First-principles data

r2SCAN+rVV10 predicts that hexagonal TlV₃O₆(SeO₃)₂ (space group P6₃) (absolute temperature 300 K) has a lattice component of thermal conductivity (κ_l) of 1.1 W m⁻¹ K⁻¹, an isotopically pure κ_ph of 1.2 W m⁻¹ K⁻¹, a polycrystalline lattice thermal conductivity (100 nm grain size) of 1.1 W m⁻¹ K⁻¹, a lattice contribution to the thermal diffusivity of 0.50 mm²/s and a constant-volume heat capacity of 2.25 MJ/(m³ K). DFT-r2SCAN gives monoclinic Pb₂Cu(BO₃)₂ (space group P2₁/c) (absolute temperature 300 K) a lattice contribution to the thermal conductivity parallel to a of 1.7 W m⁻¹ K⁻¹, a lattice contribution to the b-axis thermal conductivity of 1.5 W m⁻¹ K⁻¹ and a c-axis lattice thermal conductivity of 1.5 W m⁻¹ K⁻¹. DFT-r2SCAN predicts that monoclinic LaSnF₇ (space group P2₁/c) (absolute temperature 300 K) has a lattice contribution to the thermal conductivity parallel to a of 1.6 W m⁻¹ K⁻¹, a lattice contribution to the b-axis thermal conductivity of 1.8 W m⁻¹ K⁻¹ and a c-axis lattice thermal conductivity of 1.8 W m⁻¹ K⁻¹. r2SCAN+rVV10 predicts that orthorhombic Sr₂CaS₃ (space group Immm) (absolute temperature 300 K) has a lattice component of thermal conductivity (κ_l) of 9.2 W m⁻¹ K⁻¹, an isotopically pure κ_ph of 9.3 W m⁻¹ K⁻¹, a polycrystalline lattice thermal conductivity (100 nm grain size) of 5.2 W m⁻¹ K⁻¹, a lattice contribution to the thermal diffusivity of 6.1 mm²/s, a constant-volume heat capacity of 1.51 MJ/(m³ K) and a heat-capacity-weighted mean anharmonic linewidth relative to frequency (%) of 1.1. DFT-r2SCAN predicts that orthorhombic RhPTe (space group Pbca) (absolute temperature 300 K) has a lattice component of thermal conductivity (κ_l) of 20 W m⁻¹ K⁻¹, an isotopically pure κ_ph of 21 W m⁻¹ K⁻¹, a polycrystalline lattice thermal conductivity (100 nm grain size) of 9.2 W m⁻¹ K⁻¹, a lattice contribution to the thermal diffusivity of 10 mm²/s, a constant-volume heat capacity of 1.96 MJ/(m³ K) and a heat-capacity-weighted mean anharmonic linewidth relative to frequency (%) of 0.28. When Lu2SiO5 (C2/c) is measured, the thermal conductivity is 5.3 W/(m K) (monoclinic C, single crystal). DFT-r2SCAN gives X2-Lu₂SiO₅ (space group C2/c) (absolute temperature 300 K) a lattice component of thermal conductivity (κ_l) of 3.5 W m⁻¹ K⁻¹, an isotopically pure κ_ph of 3.5 W m⁻¹ K⁻¹, a polycrystalline lattice thermal conductivity (100 nm grain size) of 2.4 W m⁻¹ K⁻¹, a lattice contribution to the thermal diffusivity of 1.5 mm²/s, a constant-volume heat capacity of 2.34 MJ/(m³ K) and a heat-capacity-weighted mean anharmonic linewidth relative to frequency (%) of 1.8. DFT-r2SCAN predicts that Ba3ScIrO6 (space group R-3c) (at 600 K) has a lattice component of thermal conductivity (κ_l) of 3.2 W m⁻¹ K⁻¹, an isotopically pure κ_ph of 3.2 W m⁻¹ K⁻¹, a polycrystalline lattice thermal conductivity (100 nm grain size) of 2.6 W m⁻¹ K⁻¹, a lattice contribution to the thermal diffusivity of 1.3 mm²/s, a constant-volume heat capacity of 2.55 MJ/(m³ K) and a heat-capacity-weighted mean anharmonic linewidth relative to frequency (%) of 3.4. As measured, GeSe (Pnma) has a thermal conductivity of 1.57 W/(m K) (polycrystal, 94% dense, 300 K, laser flash). r2SCAN+rVV10 predicts that rhombohedral GeSe (space group R3̄m) (absolute temperature 300 K) has a lattice component of thermal conductivity (κ_l) of 5.5 W m⁻¹ K⁻¹, an isotopically pure κ_ph of 5.6 W m⁻¹ K⁻¹, a polycrystalline lattice thermal conductivity (100 nm grain size) of 3.9 W m⁻¹ K⁻¹, a lattice contribution to the thermal diffusivity of 3.3 mm²/s, a constant-volume heat capacity of 1.67 MJ/(m³ K) and a heat-capacity-weighted mean anharmonic linewidth relative to frequency (%) of 1.6. DFT-r2SCAN predicts that stannite CuZn₂InS₄ (space group I4̄2m) (absolute temperature 300 K) has a lattice component of thermal conductivity (κ_l) of 14 W m⁻¹ K⁻¹, an isotopically pure κ_ph of 14 W m⁻¹ K⁻¹, a polycrystalline lattice thermal conductivity (100 nm grain size) of 5.0 W m⁻¹ K⁻¹, a lattice contribution to the thermal diffusivity of 7.3 mm²/s, a constant-volume heat capacity of 1.85 MJ/(m³ K) and a heat-capacity-weighted mean anharmonic linewidth relative to frequency (%) of 1.5. DFT-r2SCAN gives Zn2SiO5 (space group Imm2) (at 300 K) a lattice component of thermal conductivity (κ_l) of 4.0 W m⁻¹ K⁻¹, an isotopically pure κ_ph of 4.0 W m⁻¹ K⁻¹, a polycrystalline lattice thermal conductivity (100 nm grain size) of 2.5 W m⁻¹ K⁻¹, a lattice contribution to the thermal diffusivity of 1.9 mm²/s, a constant-volume heat capacity of 2.15 MJ/(m³ K) and a heat-capacity-weighted mean anharmonic linewidth relative to frequency (%) of 3.0. r2SCAN+U gives orthorhombic Ni₂PdO₄ (space group Cmmm) (absolute temperature 600 K) a lattice contribution to the thermal conductivity parallel to a of 5.6 W m⁻¹ K⁻¹, a lattice contribution to the b-axis thermal conductivity of 5.3 W m⁻¹ K⁻¹ and a c-axis lattice thermal conductivity of 13 W m⁻¹ K⁻¹. DFT-r2SCAN gives Ca4Bi2O9 (space group P-3c1) (at 300 K) a lattice component of thermal conductivity (κ_l) of 5.8 W m⁻¹ K⁻¹, an isotopically pure κ_ph of 5.8 W m⁻¹ K⁻¹, a polycrystalline lattice thermal conductivity (100 nm grain size) of 3.3 W m⁻¹ K⁻¹, a lattice contribution to the thermal diffusivity of 2.5 mm²/s, a constant-volume heat capacity of 2.33 MJ/(m³ K) and a heat-capacity-weighted mean anharmonic linewidth relative to frequency (%) of 1.8. r2SCAN+rVV10 predicts that orthorhombic Sr₃AlSb₃ (space group Cmce) (absolute temperature 600 K) has a lattice contribution to the thermal conductivity parallel to a of 0.76 W m⁻¹ K⁻¹, a lattice contribution to the b-axis thermal conductivity of 0.77 W m⁻¹ K⁻¹ and a c-axis lattice thermal conductivity of 0.93 W m⁻¹ K⁻¹. DFT-r2SCAN predicts that Sr2PtSbO6 (space group C2/m) (at 600 K) has a lattice component of thermal conductivity (κ_l) of 2.8 W m⁻¹ K⁻¹, an isotopically pure κ_ph of 2.8 W m⁻¹ K⁻¹, a polycrystalline lattice thermal conductivity (100 nm grain size) of 2.2 W m⁻¹ K⁻¹, a lattice contribution to the thermal diffusivity of 1.0 mm²/s, a constant-volume heat capacity of 2.75 MJ/(m³ K) and a heat-capacity-weighted mean anharmonic linewidth relative to frequency (%) of 4.9. r2SCAN+U predicts that Cr2TiO4 (space group I41/amd) (at 300 K) has a lattice contribution to the thermal conductivity parallel to a of 12 W m⁻¹ K⁻¹, a lattice contribution to the b-axis thermal conductivity of 12 W m⁻¹ K⁻¹ and a c-axis lattice thermal conductivity of 1.7 W m⁻¹ K⁻¹. DFT-r2SCAN gives orthorhombic Bi₂Ga₂Al₂O₉ (space group Pbam) (absolute temperature 300 K) a lattice component of thermal conductivity (κ_l) of 6.4 W m⁻¹ K⁻¹, an isotopically pure κ_ph of 6.5 W m⁻¹ K⁻¹, a polycrystalline lattice thermal conductivity (100 nm grain size) of 3.8 W m⁻¹ K⁻¹, a lattice contribution to the thermal diffusivity of 2.6 mm²/s, a constant-volume heat capacity of 2.44 MJ/(m³ K) and a heat-capacity-weighted mean anharmonic linewidth relative to frequency (%) of 1.6. r2SCAN+U gives monoclinic Fe(PO₄)F (space group C2/c) (absolute temperature 300 K) a lattice component of thermal conductivity (κ_l) of 4.0 W m⁻¹ K⁻¹, an isotopically pure κ_ph of 4.0 W m⁻¹ K⁻¹, a polycrystalline lattice thermal conductivity (100 nm grain size) of 3.3 W m⁻¹ K⁻¹, a lattice contribution to the thermal diffusivity of 1.6 mm²/s, a constant-volume heat capacity of 2.44 MJ/(m³ K) and a heat-capacity-weighted mean anharmonic linewidth relative to frequency (%) of 2.7. DFT-r2SCAN gives Ba3SrRhO6 (space group R-3c) (at 300 K) a lattice component of thermal conductivity (κ_l) of 3.7 W m⁻¹ K⁻¹, an isotopically pure κ_ph of 3.7 W m⁻¹ K⁻¹, a polycrystalline lattice thermal conductivity (100 nm grain size) of 2.8 W m⁻¹ K⁻¹, a lattice contribution to the thermal diffusivity of 1.7 mm²/s, a constant-volume heat capacity of 2.17 MJ/(m³ K) and a heat-capacity-weighted mean anharmonic linewidth relative to frequency (%) of 2.6. r2SCAN+U+rVV10 predicts that hexagonal RbVCl₃ (space group P6₃/mmc) (absolute temperature 300 K) has a lattice contribution to the thermal conductivity parallel to a of 0.46 W m⁻¹ K⁻¹, a lattice contribution to the b-axis thermal conductivity of 0.46 W m⁻¹ K⁻¹ and a c-axis lattice thermal conductivity of 2.9 W m⁻¹ K⁻¹. DFT-r2SCAN predicts that monoclinic MnIn₂Cr₂S₆ (space group C2/m) (absolute temperature 300 K) (remark: metallic, and in good metals electrons carry most of the heat; the lattice part leaves out scattering by electrons, so may be too high) has a lattice component of thermal conductivity (κ_l) of 2.2 W m⁻¹ K⁻¹, an isotopically pure κ_ph of 2.2 W m⁻¹ K⁻¹, a polycrystalline lattice thermal conductivity (100 nm grain size) of 1.6 W m⁻¹ K⁻¹, a lattice contribution to the thermal diffusivity of 1.1 mm²/s, a constant-volume heat capacity of 1.97 MJ/(m³ K) and a heat-capacity-weighted mean anharmonic linewidth relative to frequency (%) of 2.9. r2SCAN+rVV10 predicts that GaS (space group R-3m) (at 600 K) has a lattice contribution to the thermal conductivity parallel to a of 15 W m⁻¹ K⁻¹, a lattice contribution to the b-axis thermal conductivity of 15 W m⁻¹ K⁻¹ and a c-axis lattice thermal conductivity of 1.3 W m⁻¹ K⁻¹. DFT-r2SCAN predicts that monoclinic YAsP₄ (space group P2₁/m) (absolute temperature 600 K) has a lattice contribution to the thermal conductivity parallel to a of 3.2 W m⁻¹ K⁻¹, a lattice contribution to the b-axis thermal conductivity of 4.3 W m⁻¹ K⁻¹ and a c-axis lattice thermal conductivity of 4.3 W m⁻¹ K⁻¹. DFT-r2SCAN predicts that orthorhombic Sr₂LaNbN₄ (space group Pmn2₁) (absolute temperature 300 K) has a lattice contribution to the thermal conductivity parallel to a of 7.1 W m⁻¹ K⁻¹, a lattice contribution to the b-axis thermal conductivity of 4.8 W m⁻¹ K⁻¹ and a c-axis lattice thermal conductivity of 9.0 W m⁻¹ K⁻¹. DFT-r2SCAN gives kagome FeGe (absolute temperature 600 K) (remark: metallic, and in good metals electrons carry most of the heat; the lattice part leaves out scattering by electrons, so may be too high) a lattice component of thermal conductivity (κ_l) of 4.2 W m⁻¹ K⁻¹, an isotopically pure κ_ph of 4.3 W m⁻¹ K⁻¹, a polycrystalline lattice thermal conductivity (100 nm grain size) of 3.5 W m⁻¹ K⁻¹, a lattice contribution to the thermal diffusivity of 1.5 mm²/s, a constant-volume heat capacity of 2.77 MJ/(m³ K) and a heat-capacity-weighted mean anharmonic linewidth relative to frequency (%) of 2.8.